Task: estimate the r2SCAN+rVV10 result for demicheleite-(Br) (BiSBr).
Answer: formation enthalpy -0.7 eV atom⁻¹
Measurements on BiSBr (Pnma) find a formation enthalpy of -168 kJ/mol, or -0.581 eV per atom (at 298 K, from decomposition pressures).